Computed values

LuB₂C₂ in P4/mbm, #127 by DFT (r2SCAN) -> interband ε2 averaged over 800–2500 nm 8.7
CdTl₂NaCl₅ in Cmc2₁, #36 by r²SCAN+rVV10 -> energy above the convex hull 48 meV/atom, atomization energy per atom 2.99 eV/atom, mass density 4.93 g cm⁻³, spin-orbit-corrected formation energy per atom -1.425 eV/atom
VCrRuGe in F-43m by DFT (r2SCAN) -> average Bader charge of V 0.93 e, average Bader charge of Cr 0.38 e, average Bader charge of Ru -1.00 e, average Bader charge of Ge -0.31 e
TaGe₂ in P4/nmm, #129 by DFT (r2SCAN) -> atomic volume 16.9 Å³ per atom; vs experimental value: TaGe2 (P6222): volume = 15.79 Å³/atom (diffraction)
AlMn₂NiLi₂O₈ in P2₁, #4 by r²SCAN+U -> calculated band gap 1.10 eV
MgO, oxygen divacancy by hybrid DFT (HSE06) -> M_tot (q = +4) 0 μ_B, M_tot (q = +3) 1 μ_B, M_tot (q = +2) 0 μ_B, M_tot (q = +1) 1 μ_B, M_tot (q = 0) 0 μ_B
α-GeTe in R3m, #160 by r²SCAN + SOC (remark: The undoped crystal's own electrons and holes change the coefficient by 10 μV/K or more up to 10¹⁸ per cm³ at 600 K and up to 10¹⁹ at 900 K, and the second set's often at heavier doping and lower temperature too. Those values hang on the gap, and on giving electrons and holes the same relaxation time. r2SCAN usually makes a gap too narrow. HSE06 gives these bands a gap of 0.61 eV) -> intrinsic electrical conductivity in the a direction divided by the relaxation time at 300 K 0.00079 ×10¹⁸ per Ω m s, intrinsic electrical conductivity in the a direction divided by the relaxation time at 600 K 0.18 ×10¹⁸ per Ω m s, intrinsic electrical conductivity in the a direction divided by the relaxation time at 900 K 1.7 ×10¹⁸ per Ω m s, intrinsic c-axis conductivity normalised by the relaxation time τ at 300 K 0.0015 ×10¹⁸ per Ω m s, intrinsic c-axis conductivity normalised by the relaxation time τ at 600 K 0.22 ×10¹⁸ per Ω m s, intrinsic c-axis conductivity normalised by the relaxation time τ at 900 K 1.6 ×10¹⁸ per Ω m s
MnTi₈Ge₂ in Immm, #71 by DFT (r2SCAN) -> d ln μ/d ln V of the magnetic moment μ 3.95, modulus of hydrostatic compression 122 GPa
CaSrBaBr₆ in P3̄1c, #163 by r²SCAN+rVV10 shifted to the HSE06 gap -> direct optical absorption onset E_onset at 1 μm⁻¹ 6.04 eV, calculated absorption onset relative to the band gap 0.22 eV, direct optical absorption onset E_onset at 10 μm⁻¹ 6.52 eV, α_dir(589 nm) 0.00 per μm, ideal PCE at 0.5 μm absorber thickness (direct transitions only) 0.0 %
BaBS₃ in P1, #1 by DFT (r2SCAN) -> Kurtz–Perry effective second-harmonic generation coefficient dKP 6.00 pm/V, maximum SHG coefficient d for parallel pump and harmonic polarizations 11.5 pm/V, Miller's rule coefficient Δ 0.148 pm/V
Co₂CaAs₂ in I4/mmm, #139 by DFT (r2SCAN) -> stiffness matrix element C11 206 GPa, stiffness matrix element C12 36.6 GPa, stiffness matrix element C13 59.8 GPa, stiffness matrix element C33 119 GPa, stiffness matrix element C44 59.1 GPa, stiffness matrix element C66 54.8 GPa
CdH₁₀C₈O₁₂ in P1̄, #2 by r²SCAN+rVV10 shifted to the HSE06 gap -> direct optical absorption onset E_onset at 1 μm⁻¹ 4.25 eV, calculated absorption onset relative to the band gap 0.15 eV, direct optical absorption onset E_onset at 10 μm⁻¹ 4.39 eV, α_dir(589 nm) 0.00 per μm, ideal PCE at 0.5 μm absorber thickness (direct transitions only) 0.0 %
Ca₄P₂Te in I4̄2d, #122, free holes by r²SCAN + SOC -> thermopower at 900 K for a doping level of 1e+18 cm⁻³ 628 μV K⁻¹, thermopower at 900 K for a doping level of 1e+19 cm⁻³ 430 μV K⁻¹, thermopower at 900 K for a doping level of 1e+20 cm⁻³ 243 μV K⁻¹, thermopower at 900 K for a doping level of 1e+21 cm⁻³ 99 μV K⁻¹
ordered FeCoPd₂As₁.₅P₀.₅ in Fmm2, #42, sheared by +2.4% between the [010] and [001] axes by BEEF-vdW -> DOS near EF (about ±0.4 eV) 0.823 states/eV per atom
ordered Cd₀.₂₅Hg₀.₅Zn₀.₂₅S in Ama2, #40 by SevenNet-0 (machine-learned potential) -> atomic volume 25.1 Å³ per atom
W₂Ba₃O₉ in R3̄c, #167, vanadium on the W site by r²SCAN with HSE06 band edges (remark: further charges may be stable) -> Ec − ε(+1/0) 4.12 eV, ε(0/-1) − Ev 1.24 eV, Ec − ε(0/-1) 3.77 eV, ε(-1/-2) − Ev 4.43 eV